{"compound": "Ru2Co3Cu5", "space_group": "P-6m2, #187", "method": "r2SCAN", "unit-cell parameter a [Å]": 2.578, "c-axis length [Å]": 20.55}
{"compound": "Hf3Rh2Sn3", "space_group": "P-62m", "method": "r2SCAN", "volume-normalised absorption cross-section of a small spherical particle in water over 400–700 nm [μm²/μm³]": 12, "volume-normalised absorption cross-section of a small spherical particle in water over 700–1350 nm [μm²/μm³]": 4.0}
{"compound": "Y2AuN", "space_group": "Cmcm", "method": "r2SCAN", "Y–N nearest-neighbor distance [Å]": 2.36, "distance between nearest gold atoms [Å]": 2.88}
{"compound": "LaLuP2", "space_group": "P4/mmm", "method": "PET-OMat-S (machine-learned potential)", "volume per atom [A^3/atom]": 24.6}
{"compound": "Fe2Co4NiBe", "space_group": "P4/mmm, #123", "system": "(112) face", "method": "r2SCAN", "E_vac − EF [eV]": 4.77}
{"compound": "KCu2VS4", "space_group": "Ama2, #40", "method": "r2SCAN", "bulk modulus K [GPa]": 26}
{"compound": "cubic CdSe", "space_group": "F-43m, #216", "system": "under uniaxial strain of +2% in the [110] direction", "method": "mBEEF", "volume per atom [A^3/atom]": 29.5, "measured": "unstrained CdSe (P63mc): volume = 28.05 Å³/atom (diffraction)"}
{"compound": "Li2TlAlO4", "space_group": "I-42m", "method": "HSE06", "calculated lowest direct bandgap [eV]": 3.06, "calculated fundamental gap including spin–orbit effects [eV]": 2.94, "calculated smallest same-k valence-to-conduction gap with SOC [eV]": 3.08}
{"compound": "LaRhCuP2", "space_group": "I-4m2, #119", "method": "r2SCAN", "g(EF) [per eV per atom]": 0.30}
{"compound": "Sc4GeCBi", "space_group": "Cmcm", "method": "r2SCAN", "per-atom electron population of the occupied C(2p) states": 3.5, "occupied C 2p band centre relative to EF [eV]": -3.21, "per-atom electron population of the occupied Bi(6s) states": 1.6, "occupied Bi 6s band centre relative to EF [eV]": -11.92, "per-atom electron population of the occupied Bi(6p) states": 4.0, "occupied Bi 6p band centre relative to EF [eV]": -3.43}
{"compound": "ScNiCuGa", "space_group": "F-43m", "system": "(110) surface, no spin", "method": "r2SCAN", "E_vac − EF [eV]": 3.79}
{"compound": "NaCuHgHfO4", "space_group": "Pbcm, #57", "system": "nickel incorporated on the copper sublattice (Ni(Cu))", "method": "r2SCAN, against HSE06's band edges", "donor CTL below the CB minimum [eV]": 2.29, "min(ET − EV, EC − ET) for the deepest defect level [eV]": 1.12, "acceptor ionization energy ΔEA from the valence band edge [eV]": 2.04, "classical barrier for nonradiative carrier capture [eV]": 0.34, "acceptor-related photoluminescence band maximum ħω_max [eV]": 1.12}
{"compound": "Sr2LaRuO6", "space_group": "P21/c, #14", "method": "r2SCAN", "square root of the a-axis mean-square displacement of Ru at 298 K [Å]": 0.059, "root-mean-square displacement of ruthenium atoms along b at 298 K [Å]": 0.058, "square root of the c-axis mean-square displacement (MSD) of Ru at 298 K [Å]": 0.060, "square root of the a-axis mean-square displacement of O at 298 K [Å]": 0.098, "root-mean-square displacement of oxygen atoms along b at 298 K [Å]": 0.097, "square root of the c-axis mean-square displacement (MSD) of O at 298 K [Å]": 0.101}
{"compound": "W5SiB2", "space_group": "I4/mcm", "method": "r2SCAN", "average Bader volume per W atom [Å³]": 14.0, "average Bader volume per Si atom [Å³]": 13.2, "average Bader volume per B atom [Å³]": 8.9}
{"compound": "CH3N2ORb", "space_group": "Pbca, #61", "method": "r2SCAN+rVV10", "electric field gradient Vzz at O [×10²¹ V/m²]": 12.4, "O-site field-gradient asymmetry parameter": 0.90, "magnitude of e²qQ/h at the O site [MHz]": 7.65, "highest zero-field quadrupole resonance frequency of the O nuclei [MHz]": 2.06}
{"compound": "CdZn7S4Se4", "space_group": "P3m1", "method": "PET-OMat-S (machine-learned potential)", "bulk modulus K [GPa]": 59}